DFT results

We ran r2SCAN on NbPd2Pt2 [C2/m] and found that its formation energy is -0.50 eV per atom. We ran HSE06 on Si at the Y position paired with Si at the Y position (SiY–SiY) in cubic Y2O3 [Ia-3, cubic] (remark: the host may rearrange around Si_Y–Si_Y(-2); some electrons of Si_Y(-2) may be the host's own) and found that its binding energy Eb for Fermi energy at the conduction band edge (> 0 is attractive) is 0.30 eV. When Zn4RuPt5 [P4/mmm, tetragonal] is calculated with LDA, the mean density of states in a window of roughly ±0.2 eV centred on EF is 0.559 states/eV per atom. When Os2Sb2TeS [P-1, triclinic] (ε_[010] = -3.6%, uniaxial) is calculated with MACE-MPA-0+D3(BJ) (machine-learned potential), the strain energy is 16.85 meV atom⁻¹ and the uniaxial stress σ (positive in tension) is -7.424 GPa. We ran r2SCAN on NiHo2Ge6 [Amm2, orthorhombic] and found that its single-crystal elastic constant C44 is 66.2 GPa, its single-crystal elastic constant C55 is 56.2 GPa and its single-crystal elastic constant C66 is 70.3 GPa. When PaInCoS3 [Cmcm, orthorhombic] is calculated with r2SCAN, the Co spin moment magnitude (with SOC) is 1.67 μB, the Pa spin moment magnitude (with SOC) is 0.48 μB and the net spin magnetic moment including spin–orbit interaction is 1.02 μB per formula unit. When In3NAs2 [P3m1, trigonal] (-1% (10-10) biaxial strain) is calculated with PBEsol, the volume per atom is 23.4 Å³/atom. We ran r2SCAN+D3(BJ)-ATM on AlK2F5 [P4/mmm, tetragonal] and found that its lowest q = 0 optical phonon frequency ν_opt (minus sign if imaginary) is 100.8 cm-1, its one-third of the trace of the high-frequency dielectric tensor is 1.819, its static refractive index n(0) averaged over directions is 1.349 and its extraordinary minus ordinary refractive index is 0.023. We ran r2SCAN on TiZrCuO5 [P212121, orthorhombic] and found that its volume per atom is 11.1 Å³/atom. When TiZrCuO5 (P212121) is measured, the volume is 11.01 Å³/atom (295 K, diffraction). When non-crystalline silicon calcium oxide (Si0.77Ca0.23O1.77) is calculated with r2SCAN+rVV10 (remark: a learned potential made the glass), the minimum thermal conductivity at 300 K (Cahill-Pohl model) is 1.0 W/mK, the high-temperature amorphous limit of thermal conductivity (Cahill–Pohl) is 1.2 W/mK, the vL is 5.54 km s⁻¹ and the transverse sound speed cT is 3.29 km s⁻¹. We ran r2SCAN with HSE06 band edges on antisite S on the Ga sublattice (SGa) in Ga2CaS4 [Fddd, orthorhombic] (Wyck. 32h, x/a = 0.12, y/b = 0.26, z/c = 0.75, allowed chemical potentials that minimize the defect's E_f) and found that its formation energy E_f of the defect with charge +3 for a Fermi level at the top of the valence band is 0.85 eV, its formation energy E_f of the defect with charge +2 for a Fermi level at the top of the valence band is 0.51 eV, its formation energy E_f of the defect with charge +1 for a Fermi level at the top of the valence band is 0.99 eV, its formation energy E_f of the defect with charge 0 for a Fermi level at the top of the valence band is 2.18 eV, its formation energy E_f of the defect with charge -1 for a Fermi level at the top of the valence band is 4.15 eV and its formation energy E_f of the defect with charge -2 for a Fermi level at the top of the valence band is 6.59 eV. We ran r2SCAN on InAlN2 [R3m] and found that its lowest q = 0 optical phonon frequency ν_opt (minus sign if imaginary) is 64.58 cm-1. We ran r2SCAN on the 119Sn Mössbauer resonance in SnIn3Ag4Sr2 [P-4m2, tetragonal] and found that its isomeric shift of Sn referred to CaSnO3 or SnO2 is 2.11 mm/s, its ΔEQ(Sn) is 0.90 mm/s, its principal EFG component Vzz at the Sn site is -10.8 ×10²¹ V/m² and its Sn quadrupolar asymmetry parameter ηQ is 0.00. We ran r2SCAN+rVV10 on the 237Np Mössbauer resonance in NpAuI6 [C2/m, monoclinic] and found that its neptunium isomer shift referenced to NpAl2 is 3 mm/s. We ran r2SCAN+rVV10 on BiLaSb2 [P4/mmm, tetragonal] and found that its theoretical band gap in the presence of spin-orbit coupling is 0.00 eV. We ran WC on Ta2PbKO6 [Fm-3m, cubic] (uniaxial [110] strain of +2%, laterally clamped) and found that its mean density of states in a window of roughly ±0.2 eV centred on EF is 0.249 states/eV per atom.